Simulation summary

| formula | space group | case | measured | method | atomic volume [A^3/atom] |
|---|---|---|---|---|---|
| hexagonal WC | P-6m2 | - | volume 10.38 Å³/atom (diffraction) | r2SCAN | 10 |
| K3Mn2CrO6 | C2/m | - | - | r²SCAN+U+rVV10 | 12 |
| tantalum metal | No. 229 | ε_biax = +1.5% in the (001) plane | unstrained Ta (Im-3m): volume 18.06 Å³/atom (diffraction) | PET-MAD-S 1.6 (machine-learned potential) | 18 |
| β-magnesium silicide | - | - | volume 21.34 Å³/atom (diffraction) | LDA | 21 |
| Y2MgSe4 | Fd-3m | - | - | PBE | 28 |
| B2 CoFe | - | - | volume 11.66 Å³/atom (diffraction) | PBE | 12 |
| Co₄Pt | No. 62 | - | - | PBE | 12 |
| YAl₂Si₂ | No. 164 | - | volume 20.06 Å³/atom (diffraction) | r²SCAN+rVV10 | 20 |
| V | Im-3m | +0.75% biaxial strain in the (110) plane | unstrained V (Im-3m): volume 13.83 Å³/atom (diffraction) | PBE | 14 |
| Mn₃Al₈O₁₈ | No. 2 | - | - | r²SCAN+U | 9 |
| In3SeCl7 | P3m1 | - | - | HSE06+D3 | 26 |
| 1T-titanium ditelluride | - | - | volume 26.76 Å³/atom (diffraction) | r²SCAN+rVV10 | 27 |
| Ba2PI | R-3m | - | - | PET-OMAD-S (machine-learned potential) | 39 |
| SrGaSnH | No. 156 | - | volume 22.59 Å³/atom (diffraction) | PBEsol | 21 |
| ceria (cerium dioxide) | - | ε_biax = +1% in the (001) plane | unstrained CeO2 (Fm-3m): volume 13.18 Å³/atom (298 K, diffraction) | PBEsol | 13 |
| HoAl₃ | No. 166 | - | volume 18.98 Å³/atom (diffraction) | PBE | 19 |
| Li5NpO6 | P3112 | - | - | r2SCAN | 9 |
| Zr₃Ta₂BeSi₃ | No. 193 | NM calculation | - | r2SCAN | 16 |
| RbY₂F₇ | No. 65 | - | - | HSE06 | 17 |
| RbNaSiO₃ | No. 4 | - | - | r²SCAN+rVV10 | 14 |
| PbBi2O4 | Cmcm | - | - | r²SCAN+rVV10 | 17 |
| B₂NP | No. 115 | ε_biax = -0.5% in the (001) plane | - | PBEsol | 8 |
| clausthalite (lead(II) selenide) | - | under 2 GPa pressure | PbSe (Fm-3m) at ambient pressure: volume 28.67 Å³/atom (298 K, diffraction) | PET-OMAD-S (machine-learned potential) | 27 |
| In3AlGa2N6 | Cm | - | - | PBEsol | 13 |
| moissanite-6H (silicon carbide) | - | +3% axial strain in the [0001] direction | unstrained SiC (6-layer polytype, P63mc): volume 10.36 Å³/atom (diffraction) | Tersoff (force field) | 10 |
| tungsten oxide tetrafluoride | No. 85 | NM calculation | WOF4 (C2/m): volume 14.86 Å³/atom (diffraction) | r²SCAN+U+rVV10 | 13 |
| Sr₃BiO₃I₃ | No. 148 | - | - | r²SCAN+rVV10 | 38 |
| KAu3Se2 | C2/m | - | - | r2SCAN | 28 |
| barium orthoplumbate | No. 139 | - | volume 17.53 Å³/atom (diffraction) | HSE06+D3 | 17 |
| BaLu₂HfO₆ | No. 146 | - | - | r2SCAN | 14 |
| CaNdAlO₄ | No. 107 | - | - | r2SCAN | 12 |
| Y₂HfWO₈ | No. 5 | - | - | r2SCAN | 12 |